Computed values

* Ni₂PdCu₆ in P-6m2: r²SCAN + SOC spin contribution to the magnetization 0.07 T
* Cr₂Ni₃Rh₄ in C2/m: r²SCAN + SOC spin contribution to the magnetization 0.15 T
* V₆CrMn in Amm2: r²SCAN + SOC spin contribution to the magnetization 0.18 T
* Heusler Co₂MnGa in Fm-3m: r²SCAN + SOC spin contribution to the magnetization 1.13 T; vs lab value: saturation moment per atom 1.012 μB (L21 full Heusler (Cu2MnAl type), magnetometry)
* gadolinium aluminum borate in R32: r²SCAN + SOC spin contribution to the magnetization 0.45 T
* Fe₂NiAu in P4mm: r²SCAN + SOC spin contribution to the magnetization 1.46 T
* Pd₅Zn in Cmmm: r²SCAN + SOC spin contribution to the magnetization 0.06 T
* MgMnCu₄In₂ in P4/mmm: r²SCAN + SOC spin contribution to the magnetization 0.39 T
* CrMn in Pm-3m: r²SCAN + SOC spin contribution to the magnetization 0.31 T
* Cu₄BrCl₅ in Pmmn: r²SCAN + SOC spin contribution to the magnetization 0.11 T
* ScMnFeSi2 in I-4m2: r²SCAN + SOC spin contribution to the magnetization 0.68 T
* CoPdPt in Cmcm: r²SCAN + SOC spin contribution to the magnetization 0.79 T